1. Li4Sr3Ge2N6 (C2/m): r²SCAN cell volume per atom 12.9 Å3/atom; vs experiment: volume = 12.94 Å³/atom (diffraction)
2. OsO2 (P42/mnm), +2% biaxial strain in the (001) plane: PET-OMAD-S (machine-learned potential) energy difference ΔE with respect to the unstrained lattice 10.15 meV/atom, half-trace of the in-plane stress tensor (compression negative) 7.252 GPa
3. CaGaSiH (P3m1), under biaxial strain of -1.5% in the (0001) plane: MACE-MPA-0 (machine-learned potential) lowest zone-center optical phonon frequency (negative if imaginary) 149.3 1/cm
4. RbOsCl6 (R-3): r2SCAN+rVV10 largest site-resolved magnetic moment 1.59 μB, Js 0.00 T, energetic preference for ferromagnetism over the lowest-lying alternative ordering -37 meV per magnetic atom
5. Be(BF4)F (Cc): r2SCAN+rVV10 (remark: without LO-TO splitting) highest phonon wavenumber at q = 0 (without LO–TO splitting) 1323 1/cm
6. LiGaO2 (lithium gallium oxide) (Pna21): evGW0 calculated band-gap energy 6.54 eV; vs experiment: band gap = 5.2 eV
7. Fe2MoI6 (iron molybdenum iodide) (P-1): r2SCAN+U+rVV10 cell volume per atom 33.9 Å3/atom
8. sellaite (MgF2), (001) slab, t_film = 4.6 Å: r²SCAN calculated band-gap energy 6.52 eV; vs experiment: bulk MgF2 (P42/mnm): band gap = 12.4 eV (reflectance)
9. perovskite TlCoF3: r2SCAN+U magnetic moment 0.00 μB/atom
10. Cu2O (copper oxide) (Pn-3m), under biaxial strain of +0.5% in the (001) plane: PET-OMat-S (machine-learned potential) energy difference ΔE with respect to the unstrained lattice -0.078 meV/atom, half-trace of the in-plane stress tensor (compression negative) -0.155 GPa
11. PuNi3-type GdCo3: r²SCAN magnetic moment 0.79 μB/atom; vs experiment: saturation moment per atom = 0.55 μB
12. LiBe2P2 (P-3m1): r2SCAN with the coupling to phonons γ (r2SCAN) 6.09 mJ/(mol K²)